Calculated properties

Sr3Re2O9 (R-3m) by r2SCAN meta-GGA → convex hull distance ΔE$_{hull}$ 7 meV/atom, cohesive energy 5.79 eV atom⁻¹, Fermi-level density of states 0.33 per eV per atom, bare linear specific-heat coefficient γ$_b$ 10.8 mJ/(mol K²), volumetric mass density 7.33 g/cm^3, DFT+SOC formation energy -2.502 eV atom⁻¹
doubly substituted Cu$_3$Sb (Cu → Pt at 4 of 18 Cu sites, Sb → Bi at 1 of 6 Sb sites) by r2SCAN meta-GGA (remark: it fails the test of stability) → volume change relative to the constituent elements -10.2 %, formation enthalpy -0.0202 eV/atom, reaction energy for formation from competing phases 0.19 eV/atom
Ca$_3$NiAl$_3$Si$_2$ (P$\bar{6}$2m, #189), (10$\bar{1}$0) surface plane, 11.8 Å film by PBEsol+DMFT → γ 12.627 mJ/(mol K²)
TiPtTe$_4$ (P2/m, #10) by PBEsol+DMFT → γ 10.734 mJ/(mol K²)
Sc$_3$Ir$_2$Co (P$\bar{3}$m1, #164) by PBEsol+DMFT → γ 7.710 mJ/(mol K²)
amorphous (TiO$_2$)$_{0.675}$(Al$_2$O$_3$)$_{0.205}$(Nb$_2$O$_5$)$_{0.119}$ by r2SCAN+rVV10 (remark: a learned potential made the glass) → vibrational entropy at 300 K 1.94 k_B per atom, E$_{ZPE}$ 79.1 meV/atom
B8 AlAs by r2SCAN meta-GGA → average atomic volume at room temperature 18.36 Å³/atom, crystal density (300 K) 4.61 g/cm^3, static bulk modulus 93 GPa, bulk modulus at 0 K 90 GPa, bulk modulus at room temperature 87 GPa, constant-pressure heat capacity at room temperature 47.8 J/(mol K); vs experiment: bulk modulus 73 GPa (NiAs type, high-pressure phase, extrapolated to zero pressure, EDXD); AlAs (F-43m): volume 22.67 Å³/atom (diffraction), heat capacity 43.2 J/(mol K) (300 K, handbook value); AlAs (zincblende, F-43m): density 3.7 g/cm³ (298 K)
Zr$_3$TlS (Cmcm, #63) by r2SCAN meta-GGA → convex hull distance ΔE$_{hull}$ 9 meV/atom, cohesive energy 5.29 eV atom⁻¹, Fermi-level density of states 0.65 per eV per atom, bare linear specific-heat coefficient γ$_b$ 7.65 mJ/(mol K²), volumetric mass density 7.98 g/cm^3, DFT+SOC formation energy -0.890 eV atom⁻¹
ScRu2Al2 (P4/mbm) by r2SCAN meta-GGA → convex hull distance ΔE$_{hull}$ 59 meV/atom, cohesive energy 5.41 eV atom⁻¹, Fermi-level density of states 0.39 per eV per atom, bare linear specific-heat coefficient γ$_b$ 4.55 mJ/(mol K²), volumetric mass density 6.60 g/cm^3
CuAlSiSe$_4$ (I$\bar{4}$, #82) by r2SCAN meta-GGA → S$_{vib}$ at 50 K 28.7 J/(mol K), S$_{vib}$ at 100 K 81.2 J/(mol K), S$_{vib}$ at 200 K 166.6 J/(mol K), S$_{vib}$ at 298 K 226.8 J/(mol K), S$_{vib}$ at 600 K 342.3 J/(mol K), S$_{vib}$ at 1000 K 429.8 J/(mol K)
Rb$_3$Cu$_2$CoCl$_9$ (P$\bar{3}$m1, #164) by r2SCAN+U → Fermi-level density of states 0.16 per eV per atom, bare linear specific-heat coefficient γ$_b$ 5.5 mJ/(mol K²), volumetric mass density 3.62 g/cm^3
Pd$_5$Bi (Cmme, #67) by r2SCAN meta-GGA → convex hull distance ΔE$_{hull}$ 10 meV/atom, cohesive energy 3.98 eV atom⁻¹, Fermi-level density of states 0.56 per eV per atom, bare linear specific-heat coefficient γ$_b$ 7.92 mJ/(mol K²), volumetric mass density 12.52 g/cm^3, DFT+SOC formation energy -0.146 eV atom⁻¹
Na$_3$C$_4$S (Immm, #71) by a learned potential, harmonic, on a structure that the potential relaxed and DFT didn't → upper edge divided by lower edge of the lowest-frequency gap in the phonon spectrum computed with a machine-learning force field (1 without a gap) 1, ZPE (MLIP) 93.2 meV/atom, S$_{vib}$ (298 K, MLIP) 164.0 J/(mol K)
AuBe5-type HfNi$_5$ by r2SCAN, harmonic, at constant volume → harmonic heat capacity C$_V$ at 298 K (r2SCAN) 138.6 J/(mol K)
wurtzite GaAs (P6$_3$mc, #186) by r2SCAN meta-GGA → lowest zone-center optical phonon frequency (negative if imaginary) 53.20 cm-1, mean linear expansion coefficient α at room temperature 6.027 ×10⁻⁶ K⁻¹, linear thermal expansion coefficient perpendicular to the c axis at room temperature 5.865 ×10⁻⁶ K⁻¹, c-axis coefficient of thermal expansion (CTE) at room temperature 6.351 ×10⁻⁶ K⁻¹, macroscopic Grüneisen parameter at room temperature 0.775, constant-pressure heat capacity (Cp) at room temperature 46.56 J/(mol K); vs experiment: GaAs (F-43m): linear thermal expansion coefficient 5.8 10⁻⁶/K (undoped), Grüneisen parameter 0.72 (298 K), heat capacity 46.2 J/(mol K) (298.15 K, evaluated compilation); GaAs (zincblende, F-43m): linear thermal expansion coefficient 5.7 10⁻⁶/K, linear thermal expansion coefficient 5.75 10⁻⁶/K (300 K)
HfTiSe$_2$Te$_2$ (P2/m, #10), -1% uniaxial strain along [010] by PBEsol+DMFT → γ 3.684 mJ/(mol K²)
Hf4Ge2CN (P-3m1) by r2SCAN meta-GGA → convex hull distance ΔE$_{hull}$ 94 meV/atom, cohesive energy 6.74 eV atom⁻¹, Fermi-level density of states 0.35 per eV per atom, bare linear specific-heat coefficient γ$_b$ 6.64 mJ/(mol K²), volumetric mass density 11.86 g/cm^3, DFT+SOC formation energy -1.036 eV atom⁻¹
Ba$_2$AgO$_2$F (R$\bar{3}$m, #166) by r2SCAN meta-GGA → Cv (T = 50 K) 55.2 J/(mol K), Cv (T = 100 K) 91.2 J/(mol K), Cv (T = 200 K) 123.0 J/(mol K), Cv (T = 298 K) 135.0 J/(mol K), Cv (T = 600 K) 145.8 J/(mol K), Cv (T = 1000 K) 148.2 J/(mol K)
YScPdCu (F-43m) by r2SCAN meta-GGA → convex hull distance ΔE$_{hull}$ 56 meV/atom, cohesive energy 4.58 eV atom⁻¹, Fermi-level density of states 0.69 per eV per atom, bare linear specific-heat coefficient γ$_b$ 6.52 mJ/(mol K²), volumetric mass density 6.52 g/cm^3
CaAgZn$_{11}$ (C2/m, #12) by r2SCAN meta-GGA → convex hull distance ΔE$_{hull}$ 57 meV/atom, cohesive energy 1.76 eV atom⁻¹, Fermi-level density of states 0.34 per eV per atom, bare linear specific-heat coefficient γ$_b$ 10.4 mJ/(mol K²), volumetric mass density 7.04 g/cm^3
rocksalt PdH by r2SCAN meta-GGA → convex hull distance ΔE$_{hull}$ 51 meV/atom, cohesive energy 3.28 eV atom⁻¹, Fermi-level density of states 0.22 per eV per atom, bare linear specific-heat coefficient γ$_b$ 1.06 mJ/(mol K²), volumetric mass density 10.34 g/cm^3; vs experiment: cohesive energy 3.29 eV per atom
KFe2Se3 (Cmcm) by r2SCAN meta-GGA → Cv (T = 50 K) 63.0 J/(mol K), Cv (T = 100 K) 103.2 J/(mol K), Cv (T = 200 K) 133.2 J/(mol K), Cv (T = 298 K) 141.6 J/(mol K), Cv (T = 600 K) 147.6 J/(mol K), Cv (T = 1000 K) 148.8 J/(mol K)
MgCd$_3$Te$_4$ (Amm2, #38) by r2SCAN+rVV10 → S$_{vib}$ at 50 K 77.6 J/(mol K), S$_{vib}$ at 100 K 166.4 J/(mol K), S$_{vib}$ at 200 K 285.6 J/(mol K), S$_{vib}$ at 298 K 361.6 J/(mol K), S$_{vib}$ at 600 K 498.4 J/(mol K), S$_{vib}$ at 1000 K 600.0 J/(mol K)
Sc$_3$Ni$_2$Zn (P4/mmm, #123) by PBEsol+DMFT → γ 11.238 mJ/(mol K²)
AuTe2Cl (Cmcm) by r2SCAN+rVV10 → convex hull distance ΔE$_{hull}$ 0.0 meV/atom, cohesive energy 2.88 eV atom⁻¹, Fermi-level density of states 0.06 per eV per atom, bare linear specific-heat coefficient γ$_b$ 0.52 mJ/(mol K²), volumetric mass density 7.59 g/cm^3, DFT+SOC formation energy -0.344 eV atom⁻¹
PtAu2MoO6 (P2/c) by PET-MAD, harmonic, on a structure that the potential relaxed and DFT didn't → upper edge divided by lower edge of the lowest-frequency gap in the phonon spectrum computed with a machine-learning force field (1 without a gap) 1.02, ZPE (MLIP) 64.4 meV/atom, S$_{vib}$ (298 K, MLIP) 238 J/(mol K)
VSn$_2$S$_4$Se$_2$ (C2/m, #12) by PBEsol+DMFT → γ 36.297 mJ/(mol K²)
Ca2Ni4ZnP3 (P-4m2) by r2SCAN meta-GGA → convex hull distance ΔE$_{hull}$ 44 meV/atom, cohesive energy 4.23 eV atom⁻¹, Fermi-level density of states 0.53 per eV per atom, bare linear specific-heat coefficient γ$_b$ 12.5 mJ/(mol K²), volumetric mass density 5.43 g/cm^3
Zr$_2$Rh$_4$Ga$_3$ (C2/m, #12) by r2SCAN meta-GGA → convex hull distance ΔE$_{hull}$ 81 meV/atom, cohesive energy 5.44 eV atom⁻¹, Fermi-level density of states 0.31 per eV per atom, bare linear specific-heat coefficient γ$_b$ 6.48 mJ/(mol K²), volumetric mass density 9.52 g/cm^3
BaPd$_6$In$_6$ (Immm, #71) by r2SCAN meta-GGA → convex hull distance ΔE$_{hull}$ 74 meV/atom, cohesive energy 3.71 eV atom⁻¹, Fermi-level density of states 0.47 per eV per atom, bare linear specific-heat coefficient γ$_b$ 14.6 mJ/(mol K²), volumetric mass density 9.43 g/cm^3
LaNi$_4$B (P6/mmm, #191) by r2SCAN meta-GGA → Cv (T = 50 K) 33.6 J/(mol K), Cv (T = 100 K) 81.0 J/(mol K), Cv (T = 200 K) 118.2 J/(mol K), Cv (T = 298 K) 132.6 J/(mol K), Cv (T = 600 K) 144.6 J/(mol K), Cv (T = 1000 K) 147.6 J/(mol K)
rocksalt ZrC (Fm$\bar{3}$m, #225) by r2SCAN meta-GGA → electron–phonon coupling constant λ 0.19, share of the total EPC constant due to the three lowest-frequency phonon branches 35 %, superconducting transition temperature 0.00 K, T$_c$^aniso 0.00 K, γ (with electron-phonon mass enhancement) 0.73 mJ/(K² mol of formula units), D(E$_F$) including both spins 0.13 per eV per atom; vs experiment: Sommerfeld coefficient 0.75 mJ/(mol K²) (B1 (NaCl type))